Calculated properties

When beta-GeSe2 (space group P21/c) is calculated with r²SCAN+SOC, the r2SCAN gap with the coupling is 1.83 eV. Experiment gives GeSe2 (P21/c) a band gap of 2.5 eV (crystalline).
We ran r²SCAN+SOC on Ba₃OSi (space group #74) and found that its r2SCAN gap with the coupling is 0.20 eV. Experiment gives Ba3OSi (orthorhombic inverse perovskite, Pnma) a band gap of 0.62 eV (ceramic, 300 K, diffuse reflectance).
We ran r²SCAN+SOC on AcF₄Rb (space group #123) and found that its r2SCAN gap with the coupling is 7.03 eV.
We ran r²SCAN+SOC on LiS₄ScZr (space group #74) and found that its r2SCAN gap with the coupling is 1.36 eV.
We ran r²SCAN+SOC on BiScO4 (space group Cmmm) and found that its r2SCAN gap with the coupling is 0.78 eV.
When C₁₅H₁₇F₂NO₂ (space group #4) is calculated with r²SCAN+SOC, the r2SCAN gap with the coupling is 2.80 eV.
When SrGeOSe2 (space group P212121) is calculated with r²SCAN+SOC, the r2SCAN gap with the coupling is 2.86 eV. Experimentally, it has a band gap of 3.16 eV (UV-vis diffuse reflectance).
When HgRb₆Se₄ (space group #186) is calculated with r²SCAN+SOC, the r2SCAN gap with the coupling is 1.66 eV.